DFT results

HSE run on PuF₄ in Fmmm, no. 69 finished: calculated Eg^dir = 3.97 eV
HSE run on K2Li2PdO4 in C2/m finished: calculated Eg^dir = 2.86 eV, calculated SOC-corrected band gap = 2.58 eV
HSE run on Cs2Sn3I8 in C2/m finished: calculated Eg^dir = 2.94 eV, calculated SOC-corrected band gap = 2.72 eV, density = 3.97 g/cm3, energy relative to competing phases = 14 meV per atom
HSE run on hexagonal Al₄SiC₄ finished: calculated Eg^dir = 2.67 eV, density = 3.05 g/cm3, energy relative to competing phases = 51 meV per atom; vs experiment: smallest direct gap = 3.2 eV (hexagonal wurtzite-type Al4SiC4, phase modulated spectroscopic ellipsometry), density = 3.03 g/cm³ (hexagonal)
HSE run on BiAl(BO₃)₂ in C2, no. 5 finished: calculated Eg^dir = 6.03 eV, calculated SOC-corrected band gap = 5.18 eV, calculated direct gap Eg,dir with spin-orbit coupling included = 5.37 eV
HSE run on GaSeI in R3m, no. 160 finished: calculated Eg^dir = 0.90 eV
HSE run on SnO in Cmce, no. 64 finished: calculated Eg^dir = 2.50 eV, calculated SOC-corrected band gap = 2.09 eV, calculated direct gap Eg,dir with spin-orbit coupling included = 2.49 eV; vs experiment: SnO (P4/nmm): smallest direct gap = 2.5 eV, band gap = 0.7 eV
HSE run on SrAuF₆ in C2/m, no. 12 finished: calculated Eg^dir = 2.31 eV, calculated SOC-corrected band gap = 2.20 eV
HSE run on Mn₂Fe₃Ti(PO₄)₆ in P1, no. 1 finished: calculated Eg^dir = 1.23 eV
HSE run on Cs₂SrThO₄ in P2/m, no. 10 finished: calculated Eg^dir = 3.70 eV, calculated SOC-corrected band gap = 3.56 eV, calculated direct gap Eg,dir with spin-orbit coupling included = 3.58 eV
HSE run on Tl₃Sc(PO₄)₂ in P3̄m1, no. 164 finished: calculated Eg^dir = 4.71 eV, calculated SOC-corrected band gap = 4.40 eV, calculated direct gap Eg,dir with spin-orbit coupling included = 4.49 eV
r2SCAN+U run on NaCaCoF₆ in P321, no. 150 finished: calculated Eg^dir = 2.51 eV
HSE run on KCaFeCl5 in C2/c finished: calculated Eg^dir = 3.76 eV
HSE run on YHSe in P6̄m2, no. 187 finished: calculated Eg^dir = 2.73 eV, calculated SOC-corrected band gap = 2.29 eV
r²SCAN run on Ca3N2 in Ia-3 finished: calculated Eg^dir = 1.57 eV; vs experiment: band gap = 1.55 eV (α, anti-bixbyite)
r2SCAN+rVV10 run on CaSn(CO₃)₂ in P2₁, no. 4 finished: calculated Eg^dir = 4.39 eV